Formula, Space group, System, Method, Result, measured
zinc-blende CdSe, F4̄3m, -, PW91, CBM effective mass 0.05 m₀, "CdSe (F-43m): electron mass = 0.119 m_e (film, doped, 10.5 nm, 4.2 K, cyclotron resonance)"
KO₅TaTe, P2₁/m, -, r²SCAN, E_form -2.21 eV/atom, -
Os₂P₆Ru₄Th₃, I4/mmm, -, r²SCAN, elastic shear modulus 65 GPa; tensile modulus 171 GPa, -
Ge₂SeTe, R3m, "temperature: 600, bands: hse06, carriers: holes, doping: 19", "AMSET without the carriers' screening of phonons (r²SCAN's bands fitted to HSE06's, with spin-orbit coupling)", hole drift mobility along the second-best axis at T = 600 K from AMSET 69 cm²/(V s); Fröhlich scattering fraction for holes in the impurity-free crystal at 600 K 79 %; inverse hole lifetime due to polar phonons in the impurity-free crystal at 600 K 49.1 per ps; AMSET electrical conductivity at 600 K for a hole concentration of 10¹⁹ cm⁻³ 93 S/cm; AMSET-predicted Seebeck coefficient α at nh = 10¹⁹ cm⁻³ and T = 600 K 320 uV/K, -
LiZnP, F-43m, -0.5% uniaxial strain along [001], GGA-PBEsol, "lowest ω_opt(Γ) (< 0 if imaginary) 237.3 cm^-1; average κL at 300 K 9.973 W/m·K; lattice thermal conductivity perpendicular to the c axis at 300 K 10.00 W/m·K; lattice thermal conductivity κL along c at 300 K 9.921 W/m·K; isotopically pure lattice thermal conductivity κ_pure at 300 K, averaged over x, y and z 10.19 W/m·K", -
Bi2MoO5I2, Amm2, -, HSE, computed minimum direct band gap 1.97 eV, -
MgIn2S4, Fd-3m, -, GGA-PBE, static dielectric constant κ 12.6, -
cubic Na3Sb, Fm-3m, -, GGA-PBEsol, single-crystal elastic constant C44 26.35 GPa; Poisson's ratio (Hill) 0.279, -